Calculated properties

With PBE, we obtain for alpha-iron sesquioxide (R-3c) (remark: doubtful: the run may have ended in a false, metastable or unconverged electronic or spin state) an orientationally averaged effective hole mass (harmonic average) of 1.118 m₀ and a largest local spin magnetic moment μ_spin of 3.411 Bohr magnetons. When it is measured, the ordered moment is 5 μB (α, corundum, for Fe, approximate, neutron diffraction).
Calculations on LiGeSbTe3 (P31) with r2SCAN+rVV10 yield a V/N of 28.4 Å3/atom.
With PBEsol, we obtain for alpha-cristobalite silicon dioxide (P = 6 GPa) a V/N of 11.5 Å3/atom. Measurements on SiO2 (P41212) at ambient pressure find a volume of 14.27 Å³/atom (diffraction).
With PBE, we obtain for Nd2CaS2F4 (I4/mmm) (remark: 4f moments left out) a magnetic moment per atom of 0.00 μB per atom.
Calculations on Pt2GeSi (Pmm2) (lattice fixed to that of Ni2GeSi) with PBEsol yield a bulk resistivity at room temperature of 6.3 μΩ-cm.
With r2SCAN, we obtain for cubic perovskite HgRbF3 a theoretical density of 6.09 g cm⁻³ and a cohesive energy Ec of 2.93 eV per atom.
With r2SCAN, we obtain for HfScCN (R-3m) a heat of formation of -1.52 eV per atom.
With MS2, we obtain for Na2Tl2PBr (P4mm) an average electron effective mass of 0.33 m₀.
With PET-OMat-S (machine-learned potential), we obtain for LaLuO3 (P-6m2) a bulk modulus B0 of 104 GPa.
Calculations on Rb2HgTe (rubidium mercury telluride) (Fm-3m) with HSE06 yield a calculated VBM–CBM gap of 2.58 eV.
With PBEsol, we obtain for cubic perovskite cesium calcium fluoride an εs of 9.5.
Calculations on changchengite (IrBiS) with vdW-DF3-opt2 yield a theoretical density of 12.15 g cm⁻³ and a ΔE vs. competing phases of -20 meV/atom. When IrBiS (P213) is measured, the density is 12.41 g/cm³ (pyrite type, 298 K, ordered, X-ray density).
Calculations on G-phase Co16Sc6Si7 with r2SCAN yield a theoretical density of 6.38 g cm⁻³, a ΔE vs. competing phases of -12 meV/atom, a cohesive energy Ec of 5.11 eV per atom and a density of states at the Fermi energy of 0.67 per eV per atom.
Calculations on BeN3Cl (P-6) with r2SCAN+rVV10 yield a lowest optical phonon frequency of -36 cm-1 and a top of the phonon spectrum at Γ with the LO–TO correction applied of 2292 cm-1.
With r2SCAN, we obtain for the Pt-Zn-Al compound Pt2ZnAl (I4/mmm) a theoretical density of 14.11 g cm⁻³, a ΔE vs. competing phases of 21 meV/atom, a cohesive energy Ec of 4.96 eV per atom and a density of states at the Fermi energy of 0.20 per eV per atom.
With HSE06, we obtain for stannous oxide (SnO) (Iba2) a calculated lowest direct bandgap of 2.92 eV. In the lab, SnO (P4/nmm) shows a smallest direct gap of 2.5 eV.
Calculations on Ir2ZnB2 (iridium zinc boride) (I4/mmm) with r2SCAN yield a heat of formation of -0.35 eV per atom.
Calculations on chalcopyrite zinc silicon arsenide with at 0 K, r2SCAN yield a largest linear electro-optic coefficient at constant strain of 2.94 pm/V, a clamped Pockels figure of merit n³r maximised over direction of 107.6 pm/V and a maximum clamped n³r/ε (ε along the applied field) of 8.52 pm/V.
With PBE, we obtain for ZnAgScAsP (P3m1) (remark: without LO-TO splitting) a maximum zone-center phonon frequency (no LO-TO splitting) of 267 cm-1.
With PBE+D3(BJ), we obtain for MgLi2O2 (P-3m1) a C13 of 54.15 GPa, a C33 of 219.1 GPa, a C44 of 102.8 GPa, a Poisson's ratio νH in the Hill approximation of 0.187, a speed of sound (longitudinal, polycrystalline) of 9.272 km/s and a transverse wave speed cT in a polycrystalline solid of 5.753 km/s.
With r2SCAN, we obtain for Li2PtP (lithium platinum phosphide) (P63/mmc) a bulk modulus B0 of 77 GPa.
Calculations on the Mo-Rh-Co compound MoRhCo2 (P4/mmm) with MACE-MPA-0 (machine-learned potential) yield a Hill shear modulus of 134.4 GPa, a polycrystalline Young's modulus (Hill) of 341.1 GPa, a C11 of 378.4 GPa, a C12 of 168.6 GPa, a C13 of 177.6 GPa and a C33 of 407.1 GPa.
With r2SCAN+D4, we obtain for zirconium monochloride (ZrCl) (R-3m) a theoretical density of 4.57 g cm⁻³, a ΔE vs. competing phases of -60 meV/atom and a density of states at the Fermi energy of 0.22 per eV per atom.
With r2SCAN+rVV10, we obtain for Cs2AuP (cesium gold phosphide) (Cmcm) a theoretical density of 6.08 g cm⁻³, a ΔE vs. competing phases of -47 meV/atom and a cohesive energy Ec of 2.82 eV per atom.